Computed values

MgHg3Se2Te2 in Cmm2
functional: hybrid DFT (HSE06)
calculated Eg (direct): 0.642 eV

monoclinic InAlBP₃ in Cm
functional: rMGGAC
calculated Eg (direct): 1.268 eV

tetragonal Cu₂Bi₂ZrO₄Se₂ in I4/mmm
functional: SCAN0
calculated Eg (direct): 2.447 eV

monoclinic CsRb₂Ir₃S₆ in Cm, -1% (001) biaxial strain
functional: hybrid DFT (HSE06)
calculated Eg (direct): 2.461 eV
elastic strain energy: 2.747 meV atom⁻¹
mean in-plane normal stress in the tension-positive convention: -2.056 GPa

tetragonal CsNaMg₂Bi₂ in P4mm
functional: M05-2X
calculated Eg (direct): 2.776 eV

orthorhombic Ag₃TaSe₂Te₂ in Cmm2
functional: rMS-RPBEl
calculated Eg (direct): 1.856 eV

Sb4TeSe3Cl4 in P3m1, -0.8% biaxial strain in the (0001) plane
functional: r²SCAN+D3(BJ)
calculated Eg (direct): 1.260 eV

tetragonal RbK₂ReO₄ in I4̄, +1.6% (001) biaxial strain
functional: DFT (r2SCAN)
calculated Eg (direct): 2.538 eV

CsBr in P63/mmc, started as P63/mmc
functional: hybrid DFT (HSE06)
calculated Eg (direct): 5.026 eV
measured: CsBr (CsCl type, Pm-3m): band gap = 7.3 eV (mostly low-temperature values)

rock-salt InN in Fm-3m
functional: HISS
calculated Eg (direct): 3.024 eV
measured: InN (wurtzite, P63mc): band gap = 0.69 eV (0 K)

BeO in P42/mnm
functional: DFT (LDA)
calculated Eg (direct): 7.161 eV
measured: BeO (P63mc): band gap = 10.5 eV

tetragonal Fr₂NbSeCl₅ in I4mm
functional: M11-L
calculated Eg (direct): 1.946 eV

rhombohedral MgLa₂SiO₆ in R3̄, lattice fixed to that of MgY₂SiO₆
functional: r²SCAN50+SOC
calculated Eg (direct): 8.605 eV

triclinic C₃S₈ in P1̄
functional: HSE06+D3
calculated Eg (direct): 2.772 eV

tetragonal rubidium bisulfide in I4/m
functional: SCAN0
calculated Eg (direct): 5.577 eV

monoclinic ordered Sn₀.₅Ge₀.₅O in Pc, (010) plane strained biaxially by +1%, remaining dimensions unchanged
functional: DD-RSH-CAM
calculated Eg (direct): 3.002 eV
median ħω of optical transitions: 5.989 eV

trigonal HfSn₂S₆ in P3̄1m
functional: r²SCAN+D3(BJ)
calculated Eg (direct): 1.187 eV

tetragonal Sc₂InN₃ in I4/mmm, +0.75% (001) biaxial strain
functional: evGW0@PBEsol
calculated Eg (direct): 1.765 eV

MgCdS2 in P4/mmm, at 3 GPa
functional: r²SCAN0
calculated Eg (direct): 3.727 eV

trigonal YAgSeS in P3m1, +1% (0001) biaxial strain
functional: hybrid DFT (HSE06)
calculated Eg (direct): 2.640 eV

rhombohedral PbCdSTe in R3m, under 1 GPa
functional: DFT (r2SCAN)
calculated Eg (direct): 0.896 eV

tI16-B₂CO, under 5 GPa
functional: vdW-DF2
calculated Eg (direct): 4.057 eV

orthorhombic indium(II) oxide in Immm
functional: MS-PBEl
calculated Eg (direct): 0.642 eV

triclinic Sr₈Sn₃GeP₈ in P1
functional: optB88-vdW
calculated Eg (direct): 0.730 eV

monoclinic As₂SeOBr₂ in Pm
functional: HSE06+D3
calculated Eg (direct): 2.137 eV

orthorhombic Li₂HgGeS₂Se₂ in Fmm2, (001) plane strained biaxially by +2%, remaining dimensions unchanged
functional: GW (G0W0 from HSE06)
calculated Eg (direct): 2.654 eV

rhombohedral zirconium(IV) selenide in R3̄m, lattice fixed to that of SnSe₂
functional: HSE06+D3(BJ)
calculated Eg (direct): 1.908 eV
measured: unstrained ZrSe2 (P-3m1): smallest direct gap = 1.61 eV

cubic calcium difluoride in Fm3̄m, starting from the CaF2 prototype
functional: hybrid DFT (HSE06)
calculated Eg (direct): 9.609 eV
measured: smallest direct gap = 12.1 eV (far-UV reflectance)

monoclinic Sc₄N₂O₃ in C2/m
functional: r²SCAN+D3(BJ)
calculated Eg (direct): 2.405 eV

CaCuO2 in Cmmm, at 12 GPa
functional: HSE12
remark: doubtful
calculated Eg (direct): 0.607 eV

CdCu2SnTe3Se in Cm
functional: HSEsol
calculated Eg (direct): 0.674 eV

orthorhombic perovskite potassium metaniobate, under 7.5 GPa
functional: TASK
calculated Eg (direct): 3.591 eV